First-principles data

r2SCAN gives Ni₂Sm₂Sr₂TlO₉ (Fmm2) a volume of 13 A^3/atom.
r2SCAN predicts that Sc₅Ni₄Rh intermetallic (P4/mmm) has a volume of 16 A^3/atom.
r2SCAN+U gives nickel orthoarsenate (Ni₃(AsO₄)₂) (P-1) a volume of 11 A^3/atom. Measurements on Ni3(AsO4)2 (Cmce) find a volume of 10.51 Å³/atom (diffraction).
HSE06 predicts that ordered Sc₀.₂In₀.₈N (I-4m2) has a volume of 15 A^3/atom.
r2SCAN predicts that TiRh₂Cu intermetallic (P4/mmm) has a volume of 13 A^3/atom.
r2SCAN gives V₂MoRu intermetallic (F-43m) a volume of 14 A^3/atom.
r2SCAN+U gives the cesium silver cerium chloride Cs₂AgCeCl₆ (Fm-3m) a volume of 33 A^3/atom.
r2SCAN+rVV10 gives CsLiSeCl6 (P312) a volume of 31 A^3/atom.
r2SCAN gives AlGaCdSe₃Te (P1) a volume of 28 A^3/atom.
HISS predicts that CaFeOS (P21) (-2.4% biaxial strain in the (100) plane) has a volume of 17 A^3/atom. In the lab, unstrained CaFeOS (P63mc) shows a volume of 17.29 Å³/atom (293 K, diffraction).
r2SCAN gives the thulium yttrium nitride TmY₂N₃ (P-3m1) a volume of 14 A^3/atom.
vdW-DF-cx predicts that BiLaOSe₂ (P4/nmm) has a volume of 25 A^3/atom.
r2SCAN+U gives Sr₂CoCO₃F₅ (P2₁/c) a volume of 13 A^3/atom.
r2SCAN+rVV10 gives the barium lead sulfide Ba₅PbS₆ (C2/m) a volume of 32 A^3/atom.
r2SCAN predicts that YTi₂Pd₈ intermetallic (C2/m) has a volume of 16 A^3/atom.
r2SCAN gives Ag₂Sn intermetallic (C2/m) a volume of 20 A^3/atom.
OFR2 gives CaNiGe (P4/nmm) a volume of 19 A^3/atom.
BLYP predicts that Si3As4 (P-43m) has a volume of 24 A^3/atom.
SevenNet-0 (machine-learned potential) gives the barium gold oxide BaAuO₂ (C2/m) a volume of 24 A^3/atom.
PET-OMat-S (machine-learned potential) gives dipotassium ditelluride (KTe) (P6₃/mmc) a volume of 43 A^3/atom. In the lab, it shows a volume of 42.70 Å³/atom (diffraction).
r2SCAN predicts that the indium nitride In₂N (P6₃mc) has a volume of 17 A^3/atom.
r2SCAN gives Hf₃Pd₂Cu intermetallic (P4/mmm) a volume of 18 A^3/atom.
PBEsol gives the potassium calcium bismuth arsenide K₂Ca₂BiAs (P4mm) a volume of 36 A^3/atom.
r2SCAN+rVV10 predicts that the rubidium gold selenide RbAuSe₂ (P4/mbm) has a volume of 29 A^3/atom.
MACE-MPA-0 (machine-learned potential) gives the scandium silicide Sc₃Si (Pnma) a volume of 22 A^3/atom.
r2SCAN+D3(BJ)-ATM predicts that Nb₅Mo₃ intermetallic (P4/mmm) ((100) biaxial strain, ε = -2%) has a volume of 16 A^3/atom.
r2SCAN+rVV10 predicts that ordered Sn₀.₅Ge₀.₅Se (P2₁/m) has a volume of 26 A^3/atom.
PBEsol predicts that Ti3GaO (Pm-3m) has a volume of 13 A^3/atom.
PBEsol predicts that the titanium iridium cobalt germanide TiIrCoGe (I-4m2) (uniaxial strain ε = +2% along [001]) has a volume of 13 A^3/atom.
PBEsol predicts that the titanium cobalt platinum silicide Ti₃CoPt₂Si₃ (P3m1) has a volume of 16 A^3/atom.
r2SCAN+rVV10 predicts that the lithium neodymium oxide LiNdO₂ (P2₁/c) has a volume of 12 A^3/atom.
r2SCAN+U gives the calcium copper tungsten oxide Ca₂CuWO₆ (P2₁/c) a volume of 12 A^3/atom.